Simulation summary

According to r2SCAN + spin-orbit coupling, hole transport in ScSnSe3 (Cmc21) (remark: The undoped crystal's own electrons and holes change the coefficient by 10 μV/K or more up to 10²¹ per cm³ at 300 K, up to 10²¹ at 600 K and up to 10²¹ at 900 K, and the second set's often at heavier doping and lower temperature too. Those values, of which some even have their sign reversed, hang on the overlap, and on giving electrons and holes the same relaxation time. r2SCAN can close a real gap. HSE06 gives these bands no gap) has a S (600 K, doping 1e+18 cm⁻³) of 2 uV/K, a S (600 K, doping 1e+19 cm⁻³) of 2 uV/K, a S (600 K, doping 1e+20 cm⁻³) of 2 uV/K and a S (600 K, doping 1e+21 cm⁻³) of -2 uV/K.
At the PBEsol level, Co2FeAl (Fm-3m) shows a formation energy from the elements of -0.34 eV/atom. As measured, Co2FeAl (alloy, Pm-3m) has a formation enthalpy of -90 kJ/mol (298 K, high-temperature direct synthesis calorimetry).
According to r2SCAN, NaNb4C3S2 (P-3m1) has a K0 of 167 GPa.
According to HSE06, BiAlTeO6 (P-31c) has a calculated lowest direct bandgap of 4.00 eV, a calculated band-gap energy (incl. SOC) of 3.28 eV and a calculated smallest same-k valence-to-conduction gap with SOC of 3.50 eV.
According to r2SCAN, tin-119 Mössbauer spectra of Ba2Zn3AlSn4 (P-4m2) has an average isomer shift relative to CaSnO3 or SnO2 of 2.03 mm/s.
According to r2SCAN+rVV10, C18H10Cl2N2O2 (P-1) has an average electron effective mass of 4.60 m₀.
According to PBEsol, Na2YBiO4 (P2/m) has a lowest zone-center optical phonon frequency (negative if imaginary) of 69.55 cm-1, a relative permittivity εr (electronic contribution, averaged over directions) of 4.534 and a static refractive index n(0) averaged over directions of 2.129.
According to evGW0 from r2SCAN, Bi3AsTe3 (P21/m) has a minimum vertical QP gap in eigenvalue-only self-consistent GW with fixed W (evGW0) of 0.58 eV.
According to HSE06, Sc4Ir2CoNi (R-3m) (1 + 1 superlattice) has an atomic volume of 16.0 A^3/atom.
At the r2SCAN with HSE06 band edges level, a native O interstitial in Sc6TeO12 (R-3) shows a number of unpaired electrons in the +2 charge state of 0.00, a number of unpaired electrons in the +1 charge state of 1, a number of unpaired electrons in the 0 charge state of 0.00 and a number of unpaired electrons in the -2 charge state of 0.00.
According to r2SCAN+U, AcCrUO6 (P-31c) has a separation of the two highest valence bands in the VBM spin channel of 0.00 eV.
At the r2SCAN+U level, Sr3CoNbO7 (Aea2) shows an energy above the convex hull of 32 meV per atom and a ρ_calc of 5.40 g/cm³.
According to r2SCAN+rVV10, Bi2CdO4 (P42/mbc) has a net spin moment of 0.00 μ_B/atom.
According to r2SCAN, CaAu (Cmcm) has a formation energy from the elements of -0.85 eV/atom.
According to PET-MAD-S 1.6+D3(BJ) (machine-learned potential), NaRa2O6Br (Fm-3m) (remark: without LO-TO splitting) has a highest Γ-point phonon frequency of 677 cm-1.
At the r2SCAN + spin-orbit coupling level, dysprosium arsenide (DyAs) (Fm-3m) (remark: The undoped crystal's own electrons and holes change the coefficient by 10 μV/K or more up to 10²⁰ per cm³ at 300 K, up to 10²¹ at 600 K and up to 10²¹ at 900 K, and the second set's often at heavier doping and lower temperature too. Those values, of which some even have their sign reversed, hang on the overlap, and on giving electrons and holes the same relaxation time. r2SCAN can close a real gap. In the DFT code and without spin-orbit coupling, HSE06 gives these bands no gap) shows an undoped electrical conductivity over relaxation time at room temperature of 79 ×10¹⁸ per Ω m s, an undoped electrical conductivity over relaxation time at 600 K of 81 ×10¹⁸ per Ω m s and an undoped electrical conductivity over relaxation time at 900 K of 84 ×10¹⁸ per Ω m s.
According to HSE06, C12H15N3O7S (P21) has a calculated lowest direct bandgap of 3.49 eV and a calculated band-gap energy (incl. SOC) of 3.49 eV.
According to r2SCAN, RbLiRe2O8 (C2/m) has a hole effective mass along [010] of 3.4 m₀.
At the r2SCAN level, the (110) surface of Er5Au2Bi (I4/mcm) (ending in half a plane of Er over Er2Bi2) shows an E_vac − EF of 3.24 eV.
At the r2SCAN+rVV10 with HSE06 band edges level, Si on the Zn site in stannite Cu2ZnSiTe4 (I-42m) shows a zero-phonon transition energy for electron capture by the q = +1 defect of 0.63 eV and a Franck–Condon shift for electron capture at charge +1 of 0.36 eV.
At the r2SCAN level, Dy2Fe2Si2C (C2/m) shows an elastic modulus c46 of 5.4 GPa.
According to HSE06 + spin-orbit coupling, hole transport in Hf2ZrPd4Sb4 (I-42m) has a S (600 K, doping 1e+18 cm⁻³) of 667 uV/K, a S (600 K, doping 1e+19 cm⁻³) of 470 uV/K, a S (600 K, doping 1e+20 cm⁻³) of 279 uV/K and a S (600 K, doping 1e+21 cm⁻³) of 111 uV/K.
At the r2SCAN + spin-orbit coupling level, electrons in CaSc2O4 (Pnma) shows a S (900 K, doping 1e+18 cm⁻³) of -656 uV/K, a S (900 K, doping 1e+19 cm⁻³) of -458 uV/K, a S (900 K, doping 1e+20 cm⁻³) of -264 uV/K and a S (900 K, doping 1e+21 cm⁻³) of -99 uV/K.
At the WC level, Tl2PBi (I-42d) (under +3% shear between [001] and [110]) shows a D(E) averaged from about 0.2 eV below to about 0.2 eV above EF of 0.141 states/eV per atom.
According to HSE06, AgFeBrCl3 (P1) has a calculated bandgap energy of 2.81 eV.
According to PET-MAD-S 1.6 (machine-learned potential), La2Y3ScTe6 (C2/m) has a VRH shear modulus G of 22.55 GPa, a polycrystalline Young's modulus (Hill) of 60.11 GPa and a Poisson's ratio (Voigt–Reuss–Hill average) of 0.333.
According to r2SCAN+rVV10, CrZrS2Br2 (Pmm2) has a net spin moment of 0.50 μ_B/atom.
At the r2SCAN level, La2CrN4 (Pnma) shows a principal EFG component Vzz at the Cr site of 2.42 ×10²¹ V/m², a quadrupole asymmetry parameter for chromium of 0.93, an unsigned quadrupole coupling constant (QCC) of Cr of 8.77 MHz and a maximum chromium nuclear quadrupole resonance (NQR) frequency of 4.98 MHz.
At the r2SCAN level, Na3BrCl2 (P-3m1) shows an unsigned quadrupole coupling constant (QCC) of Cl of 1.34 MHz and a maximum chlorine nuclear quadrupole resonance (NQR) frequency of 0.668 MHz.
At the r2SCAN+rVV10 level, melt-quenched amorphous Al–Si–Y–O (21.4 at.% Al, 12.4 at.% Si, 3.8 at.% Y and 62.5 at.% O) (remark: a learned potential made the glass; this method failed its lab check; its conductivities tend to be low) shows an Allen-Feldman thermal conductivity at 600 K of 1.32 W m-1 K-1.
According to r2SCAN, HfTaV2Ge2 (P4mm) has an atomic volume of 15.8 A^3/atom.
At the PBEsol level, HgZnS2 (I-42d) shows a K0 of 69 GPa.